With DFT-r2SCAN, we obtain for TbRh3B2 (P6/mmm) a Fermi-level DOS projected onto Tb 5d orbitals (per eV per Tb atom) of 0.28, a Fermi-level DOS projected onto Rh 4d orbitals (per eV per Rh atom) of 0.39 and a Fermi-level DOS projected onto B 2p orbitals (per eV per B atom) of 0.22. Calculations on orthorhombic sodium copper sulfide (NaCuS<sub>2</sub>) (Cccm) with DFT-r2SCAN yield a magnetization M of 0.00 Bohr magnetons per atom. Calculations on tetragonal BeCdGe<sub>2</sub>P<sub>4</sub> (I-4) with r²SCAN with spin–orbit coupling yield a thermoelectric power of the undoped crystal at 600 K with density-of-states scattering of -386 μV K⁻¹ and a thermoelectric power of the undoped crystal at 900 K with density-of-states scattering of -189 μV K⁻¹. Calculations on orthorhombic scandium palladium carbide (Sc<sub>3</sub>PdC<sub>4</sub>) (Immm) with DFT-r2SCAN yield a reflectance at 450 nm of 34 %, a reflectance at 550 nm of 45 %, a reflectance at 633 nm of 47 % and a reflectance at 650 nm of 47 %. Calculations on hexagonal Hf-Pt-Cu-Zn compound Hf<sub>3</sub>Pt<sub>2</sub>CuZn<sub>3</sub> (P-62m) with DFT-r2SCAN yield a mean Bader effective charge Q<sub>B</sub> of Hf of 1.77 e, a mean Bader effective charge Q<sub>B</sub> of Pt of -2.04 e, a mean Bader effective charge Q<sub>B</sub> of Cu of -0.78 e and a mean Bader effective charge Q<sub>B</sub> of Zn of -0.15 e. Calculations on tetragonal lithium strontium copper nitride (Li<sub>2</sub>SrCu<sub>2</sub>N<sub>2</sub>) (I4<sub>1</sub>/amd) with DFT-r2SCAN yield a ΔE(VB1–VB2) of 0.06 eV. Calculations on a neutral native Nb interstitial in tetragonal strontium niobium oxide (Sr<sub>3</sub>Nb<sub>2</sub>O<sub>7</sub>) (I4/mmm) (24-atom cell, from the pure elements) with BEEF-vdW (remark: doubtful: it includes the strain energy of another functional's geometry) yield a formation energy of 10.00 eV. Calculations on tetragonal magnesium iridium platinum germanide (Mg<sub>2</sub>Ir<sub>3</sub>PtGe<sub>4</sub>) (P-4m2) with DFT-r2SCAN yield a lightness (L*) of 79, a CIE 1976 a* coordinate of -4, a CIELAB b* of 1 and a CIELAB chroma C* of 4. With PET-OMat-S (machine-learned potential), we obtain for Au2In3Sn (P-4m2) a minimum optical phonon frequency ω<sub>min</sub> at the Γ point (imaginary modes negative) of 46.61 cm^-1. Calculations on monoclinic lanthanum molybdenum oxide (LaMoO<sub>4</sub>) (C2/c) with HSE06, with a core hole yield a spread of O 1s binding energies across sites (HSE06) of 0.30 eV. With r²SCAN+rVV10, we obtain for monoclinic scandium titanium telluride (ScTiTe<sub>4</sub>) (P2/m) a Fermi-level DOS projected onto Sc 3d orbitals (per eV per Sc atom) of 0.17, a Fermi-level DOS projected onto Ti 3d orbitals (per eV per Ti atom) of 0.29, a Fermi-level DOS projected onto Te 5s orbitals (per eV per Te atom) of 0.006 and a Fermi-level DOS projected onto Te 5p orbitals (per eV per Te atom) of 0.36. Calculations on ZrPtZnIn (F-43m) with DFT-r2SCAN yield a formation energy per atom of -0.63 eV/atom. Calculations on tetragonal La<sub>2</sub>Au<sub>4</sub>GeSi<sub>3</sub>(001) (P-4m2) (outermost layer half a layer of Au, subsurface Si) with DFT-r2SCAN yield a surface energy γ of 1.28 J m-2. Experiment gives Mn3Ta2O8 (I41/a) a = 11.213, c = 9.772 Å (100 K, diffraction). Calculations on Mn3Ta2O8 (I41/a) with RPBE yield a lattice parameter along the a axis of 11.602 angstrom and a length of lattice vector c of 9.909 angstrom. Calculations on Y2HfPt3Si4 (P-4m2) with DFT-HSE06 yield a calculated E<sub>gap</sub> of 0.00 eV. Calculations on AuRu(SO4)2 (P-1) with r²SCAN shifted to the HSE06 gap yield a refractive index in the long-wavelength limit of 1.87, an electronic dielectric constant of 3.50, a refractive index at a wavelength of 589 nm of 1.94, a birefringence Δn at long wavelengths of 0.158, an optical anisotropy Δn (589 nm) of 0.221 and a direct absorption onset at α = 1 μm⁻¹ of 2.72 eV.